CaIrGe2 (space group Cmcm) by DFT (r2SCAN) → energy above the convex hull 23 meV atom⁻¹, cohesion energy 4.89 eV per atom, electronic density of states at the Fermi level N(EF) 0.42 per eV per atom, unrenormalized Sommerfeld coefficient γ0 3.96 mJ/(mol K²), ρ_calc 7.84 g/cm^3, formation energy per atom including spin-orbit coupling -0.638 eV per atom
IrTe2 (space group C2) by r2SCAN+rVV10 → energy above the convex hull 32 meV atom⁻¹, cohesion energy 4.51 eV per atom, electronic density of states at the Fermi level N(EF) 0.25 per eV per atom, unrenormalized Sommerfeld coefficient γ0 1.80 mJ/(mol K²), ρ_calc 10.17 g/cm^3, formation energy per atom including spin-orbit coupling -0.297 eV per atom [measured: IrTe2 (C2/m): Sommerfeld coefficient = 1.8 mJ/(mol K²) (at low temperatures, from the heat capacity, on a polycrystal); IrTe2 (P-3m1): density = 10.3 g/cm³ (X-ray density)]
SrAu2Zn4 (space group P4_2/mnm) by DFT (r2SCAN) → energy above the convex hull 8 meV atom⁻¹, cohesion energy 2.50 eV per atom, electronic density of states at the Fermi level N(EF) 0.33 per eV per atom, unrenormalized Sommerfeld coefficient γ0 5.39 mJ/(mol K²), ρ_calc 9.43 g/cm^3, formation energy per atom including spin-orbit coupling -0.438 eV per atom
Sr3Pd2In9 (space group Immm) by DFT (r2SCAN) → energy above the convex hull 46 meV atom⁻¹, cohesion energy 3.06 eV per atom, electronic density of states at the Fermi level N(EF) 0.35 per eV per atom, unrenormalized Sommerfeld coefficient γ0 11.5 mJ/(mol K²), ρ_calc 7.01 g/cm^3